{"formula": "Pt2P3N", "sg": "P21", "case": "-4.5% axial strain in the [010] direction", "xc": "MACE-MPA-0 (machine-learned potential)", "softest optical mode frequency at q = 0 (negative if unstable) [1/cm]": 90.96}
{"formula": "Mg2Hg2S3Se", "sg": "R3m", "case": "ε_biax = -1% in the (11-20) plane", "xc": "DFT (PBEsol)", "softest optical mode frequency at q = 0 (negative if unstable) [1/cm]": 18.85}
{"formula": "glassy Al0.88Hf0.12O1.56", "xc": "r2SCAN+rVV10", "remark": "a learned potential made the glass", "density [g/cm³]": 4.17}
{"formula": "Y5Ge6(010) slab", "sg": "Cmmm", "case": "top layer Y, then Ge", "xc": "DFT (r2SCAN)", "WF [eV]": 2.52}
{"formula": "HfZrCo2H6", "sg": "Amm2", "xc": "hybrid DFT (HSE06)", "calculated energy gap [eV]": 0.00}
{"formula": "Ba2Pd4GaGe3", "sg": "P-4m2", "xc": "DFT (r2SCAN)", "Ba 5p orbital occupancy per atom": 5.9, "normalized first moment of the occupied Ba 5p projected density of states about EF [eV]": -13.27, "Pd 4d orbital occupancy per atom": 9.3, "normalized first moment of the occupied Pd 4d projected density of states about EF [eV]": -3.32, "Ga 4s orbital occupancy per atom": 1.4, "normalized first moment of the occupied Ga 4s projected density of states about EF [eV]": -6.03}
{"formula": "Ti3Ni12Sn", "sg": "P4/mmm", "xc": "DFT (r2SCAN)", "mean atomic volume [Å^3/atom]": 11.7}
{"formula": "LaRu2C2", "sg": "Fddd", "xc": "DFT (r2SCAN)", "avg. Bader charge (La) [e]": 1.51, "avg. Bader charge (Ru) [e]": 0.26, "avg. Bader charge (C) [e]": -1.01}
{"formula": "K2MoO2(P2O7)", "sg": "C2/c", "xc": "DFT (r2SCAN)", "E_above_hull [meV/atom]": 0.0, "cohesive energy [eV/atom]": 5.21, "density [g/cm³]": 2.99}
{"formula": "Mg4RhAg", "sg": "P4/mmm", "xc": "DFT (PBEsol)", "density of states within about 0.2 eV of the Fermi energy [states/eV per atom]": 0.284, "isotropic shear modulus μ (Hill approximation) [GPa]": 36.84, "Hill Young's modulus EH [GPa]": 93.08, "elastic constant C11 [GPa]": 105.3, "elastic constant C12 [GPa]": 66.88, "elastic constant C13 [GPa]": 50.61}
{"formula": "HfCr2Al4", "sg": "I4/mmm", "xc": "DFT (r2SCAN)", "wavelength at the reflectance minimum [nm]": 520, "reflectance at the local minimum of the reflection spectrum [%]": 45}
{"formula": "Ni2ZnSi", "sg": "Fm-3m", "xc": "DFT (r2SCAN)", "imaginary part of the interband dielectric function at 0.5 eV": 1.6, "imaginary part of the interband dielectric function at 0.75 eV": 0.87, "imaginary part of the interband dielectric function at 1 eV": 1.0, "imaginary part of the interband dielectric function at 1.25 eV": 2.9, "imaginary part of the interband dielectric function at 1.5 eV": 4.2, "imaginary part of the interband dielectric function at 2 eV": 6.4}
{"formula": "antifluorite potassium selenide", "xc": "r2SCAN+rVV10", "11 component of the elastic stiffness tensor in Voigt notation [GPa]": 31.1, "12 component of the elastic stiffness tensor in Voigt notation [GPa]": 12.3, "44 component of the elastic stiffness tensor in Voigt notation [GPa]": 8.2}
{"formula": "Pd3Au2In3", "sg": "P63/mcm", "xc": "DFT (r2SCAN)", "distance between the nearest palladium and indium atoms [Å]": 2.67, "nearest-neighbour spacing d(Au–Au) [Å]": 2.72}
{"formula": "SrMn2Sb2", "sg": "P-3m1", "xc": "SevenNet-l3i5 (machine-learned potential)", "remark": "not the ground state", "mean atomic volume [Å^3/atom]": 28.5}
{"formula": "Sr4As2O(001)/NaF(100) heterostructure", "xc": "r2SCAN+rVV10 with HSE06 band edges", "ΔEv (Sr4As2O relative to NaF) [eV]": 5.67, "ΔEc (Sr4As2O relative to NaF) [eV]": -1.42}
{"formula": "Ca3P4", "sg": "Fdd2", "xc": "DFT (r2SCAN)", "root mean square displacement (RMSD) of Ca along the crystallographic a axis at 298 K [Å]": 0.098, "u_rms(Ca) along b at 298 K [Å]": 0.096, "298 K rms displacement ⟨u_c²⟩^(1/2) of calcium atoms [Å]": 0.097, "root mean square displacement (RMSD) of P along the crystallographic a axis at 298 K [Å]": 0.095, "u_rms(P) along b at 298 K [Å]": 0.092, "298 K rms displacement ⟨u_c²⟩^(1/2) of phosphorus atoms [Å]": 0.090}
{"formula": "PdPt2B2", "sg": "Cc", "xc": "DFT (r2SCAN)", "44 component of the elastic stiffness tensor in Voigt notation [GPa]": 81.5, "55 component of the elastic stiffness tensor in Voigt notation [GPa]": 85.6, "66 component of the elastic stiffness tensor in Voigt notation [GPa]": 105, "15 component of the elastic stiffness tensor in Voigt notation [GPa]": 54.0, "25 component of the elastic stiffness tensor in Voigt notation [GPa]": -6.7, "35 component of the elastic stiffness tensor in Voigt notation [GPa]": -20.3}
{"formula": "BaCrMoTe4", "sg": "Pnma", "xc": "DFT (r2SCAN)", "magnetization M [μ_B/atom]": 0.00}
{"formula": "La4YSn3", "sg": "I4/mcm", "xc": "DFT (r2SCAN)", "Curie temp. [K]": 130, "T_MFA [K]": 506, "paramagnetic Curie temperature θp [K]": 506, "spin wave (SW) bandwidth WSW [meV]": 315}
{"formula": "Y3Ge6N11", "sg": "P4bm", "xc": "DFT (r2SCAN)", "mean Y Bader volume [Å³]": 14.3, "mean Ge Bader volume [Å³]": 8.7, "mean N Bader volume [Å³]": 15.8}
{"formula": "C5H3BrO2", "sg": "Pna21", "xc": "r2SCAN+rVV10", "distance between the nearest carbon and hydrogen atoms [Å]": 1.08, "distance between the nearest carbon and oxygen atoms [Å]": 1.21, "nearest-neighbour spacing d(C–C) [Å]": 1.35, "distance between the nearest carbon and bromine atoms [Å]": 1.88}
{"formula": "Ba2CdAs2", "sg": "Pm", "xc": "DFT (r2SCAN)", "ΔHf [eV/atom]": -1.12}
{"formula": "ZrFeCoSi2", "sg": "I-4m2", "xc": "DFT (r2SCAN)", "free-carrier plasma energy without interband screening [eV]": 4.06, "smallest principal Drude plasma energy ħω_p [eV]": 3.54, "energy of the lowest plasmon mode [eV]": 19.53, "fraction of incident sunlight absorbed by an opaque specimen [%]": 48, "visible transmittance T_vis at a film thickness of 10 nm [%]": 34, "width of the hyperbolic region [eV]": 0.00}
{"formula": "RbK3Te2", "sg": "P-4m2", "xc": "r2SCAN+rVV10", "E_above_hull [meV/atom]": 19, "cohesive energy [eV/atom]": 2.63, "density [g/cm³]": 2.74, "formation energy with SOC [eV/atom]": -1.191}
{"formula": "AgGaSn", "sg": "Imm2", "xc": "DFT (r2SCAN)", "wavelength at the reflectance minimum [nm]": 420, "reflectance at the local minimum of the reflection spectrum [%]": 65}
{"formula": "amorphous Al78Ti22 oxide", "xc": "r2SCAN with HSE06's shift", "remark": "a learned potential made the glass", "calculated Tauc optical gap [eV]": 4.449, "index of refraction at 633 nm": 1.852}
{"formula": "YF3(001) (β-YF3 structure) covered by Zr(0001)", "xc": "r2SCAN+rVV10 with HSE06 band edges", "n-SBH [eV]": 3.16}
{"formula": "V3O", "sg": "I-42m", "xc": "DFT (PBEsol)", "mean atomic volume [Å^3/atom]": 10.9}
{"formula": "Ca2Rh2Ga3", "sg": "C2/m", "xc": "DFT (r2SCAN)", "imaginary part of the interband dielectric function at 0.5 eV": 65, "imaginary part of the interband dielectric function at 0.75 eV": 44, "imaginary part of the interband dielectric function at 1 eV": 31, "imaginary part of the interband dielectric function at 1.25 eV": 28, "imaginary part of the interband dielectric function at 1.5 eV": 18, "imaginary part of the interband dielectric function at 2 eV": 11}
{"formula": "Mn2B3", "sg": "Cmcm", "xc": "DFT (r2SCAN)", "modulus of elasticity in shear [GPa]": 161, "Young modulus [GPa]": 367, "Poisson's ratio": 0.14, "density [g/cm³]": 5.79, "bulk modulus under hydrostatic loading [GPa]": 162, "universal elastic anisotropy (AU)": 0.36}
{"formula": "cesium iodate", "sg": "R3m", "case": "biaxially strained by -2.4% in the (0001) plane, cell otherwise fixed", "xc": "mBJ", "calculated energy gap [eV]": 3.68, "experiment": "unstrained CsIO3 (R3m): band gap = 4.2 eV (powder)"}